Simulation summary

GeO5Sr3 (P4/ncc, #130) by r2SCAN => elastic constant (C11) 101 GPa, elastic constant (C12) -6.3 GPa, elastic constant (C13) 51.5 GPa, elastic constant (C33) 146 GPa, elastic constant (C44) 56.7 GPa, elastic constant (C66) 32.2 GPa
Cu2InS4Sr (I-42m, #121) by r2SCAN => absorption of a small sphere in water (400 to 700 nm) 6.6 μm²/μm³, absorption of a small sphere in water (700 to 1350 nm) 3.5 μm²/μm³
Al2Au3Mg2 (C2/m, #12) by r2SCAN => mean Bader basin volume (Mg) 5.8 Å³, mean Bader basin volume (Au) 32.2 Å³, mean Bader basin volume (Al) 9.2 Å³
La4RuSe3 (P2/c, #13) by r2SCAN+rVV10 => plasma frequency 1.42 eV, rms Fermi velocity 2.00 ×10⁵ m/s, resistivity times mean free path 52.2 ×10⁻¹⁶ Ω m², lowest plasma frequency 1.18 eV, highest plasma frequency 1.58 eV, resistivity times mean free path along best axis 44.4 ×10⁻¹⁶ Ω m²
CrGa2La3O9 (P-3m1, #164) by HSE06 => computed band gap 3.68 eV
Li2NiO3 (C2/m, #12) by r2SCAN+U => electrons per atom (filled shells, Ni 3d) 7.9, band centre from the valence band top (filled shells, Ni 3d) -3.60 eV, electrons per atom (filled shells, O 2p) 5.0, band centre from the valence band top (filled shells, O 2p) -2.46 eV
Br3InNa (R3, #146) by r2SCAN+rVV10 => electron mass (in the ab plane) 1.4 m_e, electron mass (along c) 1.4 m_e
B6Ce (Pm-3m, #221) by vdW-DF3-opt2 => volume 9.9 Å³/atom; vs expt.: volume = 10.16 Å³/atom (338 K, diffraction)
non-crystalline ZnO–In2O3–GeO2–SiO2 (69.9 mol% ZnO, 7.5 mol% In2O3, 14 mol% GeO2, 8.6 mol% SiO2) by r2SCAN+rVV10 (remark: a learned potential made the glass) => harmonic heat capacity (100 K) 0.223 J/(g K), harmonic heat capacity (150 K) 0.317 J/(g K), harmonic heat capacity (200 K) 0.388 J/(g K), harmonic heat capacity (250 K) 0.441 J/(g K), harmonic heat capacity (300 K) 0.480 J/(g K), harmonic heat capacity (400 K) 0.531 J/(g K)
ZrAuGe (Pnma) by r2SCAN => resistivity times mean free path along worst axis 29.8 ×10⁻¹⁶ Ω m²
EuRuB4 (Pbam) by r2SCAN => shear modulus 179 GPa, Young's modulus 416 GPa, Poisson ratio 0.16, density 7.85 g/cm³, hydrostatic bulk modulus 206 GPa, universal anisotropy index 0.04
SnSi2Ge3 (Cmc21), (010) surface, 10.5 Å film, hydrogen-capped by PBEsol => surface electron affinity 3.78 eV